Calculated properties

Task: estimate the DFT (LDA) result for beta-SrBr2 in Fm-3m.
Answer: volume 31.2 Å³ per atom
As measured, SrBr2 (P4/n) has a volume of 32.22 Å³/atom (diffraction).

Q: What does DFT (r2SCAN) give for cubic IrFe4Ta in F-43m?
A: The site moments (Ta) is -0.51 μB, the site moments (Fe) is 2.60 μB and the site moments (Ir) is 0.61 μB.

Task: estimate the hybrid DFT (HSE06) result for tetragonal PtSiO4 in I41md.
Answer: computed least direct gap 3.19 eV, density 8.59 g/cm³ and energy above competing phases 133 meV/atom

Q: What does DFT (r2SCAN) give for trigonal Cs3As5O9 in P31m?
A: The bulk over shear modulus is 1.88, the longitudinal sound speed is 2.68 km/s, the transverse sound speed is 1.49 km/s, the mean sound speed is 1.66 km/s, the Debye temperature is 175 K and the minimum lattice thermal conductivity is 0.39 W/(m K).

Task: estimate the DFT (r2SCAN) result for monoclinic Ta3LiO8 in C2/c.
Answer: field gradient Vzz (Li) -0.027 ×10²¹ V/m², field gradient's asymmetry (Li) 0.90, quadrupole coupling size (Li) 0.026 MHz and highest NQR line (Li) 0.015 MHz

Task: estimate the r2SCAN+rVV10 result for Ca8NiCu2 in C2/m.
Answer: nearest neighbours (Cu–Cu) 2.45 Å, nearest neighbours (Ca–Ni) 2.69 Å and nearest neighbours (Ca–Cu) 2.92 Å

Q: What does r2SCAN+U give for rhombohedral FeZnBi2O6 in R3?
A: The electrons per atom (filled shells, Bi 6s) is 1.7, the band centre from the valence band top (filled shells, Bi 6s) is -8.61 eV, the electrons per atom (filled shells, Bi 6p) is 1.3, the band centre from the valence band top (filled shells, Bi 6p) is -4.08 eV, the electrons per atom (filled shells, Zn 3d) is 9.9 and the band centre from the valence band top (filled shells, Zn 3d) is -4.98 eV.

Q: What does r2SCAN+rVV10 give for monoclinic Sn2KSe4 in Cm?
A: The gap slope with pressure is 45.6 meV/GPa, the computed gap slope with log volume is -0.88 eV, the computed least direct gap slope with log volume is -0.01 eV and the hydrostatic bulk modulus is 19.2 GPa.

Task: estimate the r2SCAN+rVV10 result for tetragonal Co2B(110) covered by orthorhombic PtSi(100).
Answer: work of separation 4.74 J/m², shortest distance across 2.20 Å and contact potential -0.05 eV

Q: What does DFT (r2SCAN) give for β-CeS2 (calculated at 600 K)?
A: The frequency below which heat is carried (50%) is 51 cm-1 and the frequency below which heat is carried (90%) is 126 cm-1.

Task: estimate the DFT (r2SCAN) result for orthorhombic Sn2Mo3Ti in Pmm2.
Answer: density 7.39 g/cm³, energy above competing phases 103 meV/atom, cohesive energy 4.71 eV/atom and states at Fermi level 0.58 per eV per atom

Task: estimate the r2SCAN+rVV10 result for tetragonal PdKPS4 in P42/mnm.
Answer: hole mass (in the ab plane) 2.7 m_e and hole mass (along c) 18 m_e

Q: What does hybrid DFT (HSE06) give for the Ta–F complex (Ta_Mo–F_S) in 2H-MoS2 in P63/mmc (remark: shallow levels aren't counted)?
A: The highest stable charge is 0 e and the lowest stable charge is -1 e.

Q: What does r2SCAN+rVV10 give for orthorhombic Nb3SbS6 in Amm2?
A: The formation energy is -1.10 eV per atom.

Task: estimate the hybrid DFT (HSE06) result for FrAm(PO4)2 in C2/m.
Answer: computed least direct gap 1.43 eV

Task: estimate the r2SCAN+U result for trigonal Ti4Ni15O24 in P-3m1 (temperature: 300, grain: 1) (remark: without scattering by spins).
Answer: lattice thermal conductivity in its best direction at 300 K by the Boltzmann equation in r2SCAN+U 15.80 W/(m K), mean lattice thermal conductivity with one isotope of each element at 300 K by the Boltzmann equation in r2SCAN+U 15.82 W/(m K), lattice thermal conductivity along a at 300 K by the Boltzmann equation in r2SCAN+U 15.80 W/(m K), lattice thermal conductivity along b at 300 K by the Boltzmann equation in r2SCAN+U 15.80 W/(m K) and lattice thermal conductivity along c at 300 K by the Boltzmann equation in r2SCAN+U 14.74 W/(m K)

Q: What does r2SCAN+SOC give for cubic Co2Ta4C in Fd-3m?
A: The orbital moments (spins along a, Co) is 0.119 μB.

Task: estimate the DFT (r2SCAN) result for rhombohedral Sn2In3AgS8 in R3m.
Answer: bulk over shear modulus 5.21, longitudinal sound speed 3.87 km/s, transverse sound speed 1.51 km/s, mean sound speed 1.71 km/s, Debye temperature 177 K and minimum lattice thermal conductivity 0.46 W/(m K)

Task: estimate the r2SCAN+rVV10 result for monoclinic PuIn2CeSe4 in P2/m.
Answer: magnetic moment 0.00 μB per atom

Q: What does vdW-DF-cx give for hexagonal SrBa2I6 in P-62m (+1.6% uniaxial strain parallel to [11-20])?
A: The volume is 39.3 Å³ per atom.

Q: What does DFT (PBEsol) give for tetragonal SnMg2SrSi in I4mm?
A: The lattice constant a is 4.584 Å, the lattice constant c is 11.78 Å, the density is 3.797 g/cm³ and the mean distance to the nearest neighbour is 2.850 Å.

Q: What does DFT (r2SCAN) give for cubic GaCuPdSc in F-43m?
A: The computed band gap is 0.00 eV.

Q: What does hybrid DFT (HSE06) give for I-42d CdSnAs2(100) on F-43m AlSb(100), fit 2 (remark: not checked against measurements)?
A: The valence offset (film less substrate) is -0.10 eV and the conduction offset (film less substrate) is -1.46 eV.

Q: What does HSE06+SOC give for p-type conduction in rhombohedral NaBS2 in R-3c?
A: The Seebeck coefficient at 600 K (doping 1e+18 per cm³) is 633 μV/K, the Seebeck coefficient at 600 K (doping 1e+19 per cm³) is 436 μV/K, the Seebeck coefficient at 600 K (doping 1e+20 per cm³) is 247 μV/K and the Seebeck coefficient at 600 K (doping 1e+21 per cm³) is 93 μV/K.